{"compound": "Ca5Mg", "space_group": "P4/mmm, no. 123", "method": "HSE", "calculated VBM–CBM gap [eV]": 0.00}
{"compound": "TaTiSi4", "space_group": "P2/c, no. 13", "system": "biaxially strained by -0.75% in the (100) plane", "method": "HSE", "calculated VBM–CBM gap [eV]": 0.00}
{"compound": "NaCl-type YbS", "system": "using the r²SCAN-relaxed structure", "method": "HLE17", "calculated VBM–CBM gap [eV]": 0.87, "measured": "band gap = 1.1 eV"}
{"compound": "Ag4IrCu", "space_group": "I422, no. 97", "system": "at the lattice parameters of Mg4IrCu", "method": "r²SCAN", "calculated VBM–CBM gap [eV]": 0.00}
{"compound": "Co2Au10In3Sn", "space_group": "Cm, no. 8", "method": "PBEsol+DMFT", "calculated VBM–CBM gap [eV]": 0.00}
{"compound": "BiNbO4", "space_group": "Cmc2_1, no. 36", "method": "GW (G0W0 from r2SCAN)", "calculated VBM–CBM gap [eV]": 3.73, "measured": "BiNbO4 (phase not stated): band gap = 2.6 eV"}
{"compound": "Ta4Pd3Te16", "space_group": "C2/m, no. 12", "method": "HSE", "calculated VBM–CBM gap [eV]": 0.00, "measured": "band gap = 0 eV (metallic, no gap)"}
{"compound": "Li3Hg2In3Te8", "space_group": "P-4, no. 81", "method": "PBE0", "calculated VBM–CBM gap [eV]": 2.20}
{"compound": "Al4N2PSb", "space_group": "Pm, no. 6", "method": "HSE12", "calculated VBM–CBM gap [eV]": 0.00}
{"compound": "Ca3C3Se", "space_group": "P-6m2, no. 187", "method": "HSE", "calculated VBM–CBM gap [eV]": 1.93}
{"compound": "LaInSe2", "space_group": "R3m, no. 160", "system": "at the lattice parameters of YInSe2", "method": "HSE", "calculated VBM–CBM gap [eV]": 0.82}
{"compound": "Mg3Pd6Ag2Au", "space_group": "C2/m", "system": "-0.8% biaxial strain in the (001) plane", "method": "r2SCAN+rVV10", "calculated VBM–CBM gap [eV]": 0.00}
{"compound": "NiPd4Pt", "space_group": "C2/m", "method": "HSE", "calculated VBM–CBM gap [eV]": 0.00}
{"compound": "Ta4W", "space_group": "R-3m", "method": "optB86b-vdW", "calculated VBM–CBM gap [eV]": 0.00}
{"compound": "Cs2Th(PO4)2", "space_group": "I4_1/amd, no. 141", "method": "r²SCAN", "calculated VBM–CBM gap [eV]": 4.48}
{"compound": "Cs2LiAg3F12", "space_group": "R-3, no. 148", "method": "HSE", "calculated VBM–CBM gap [eV]": 3.62}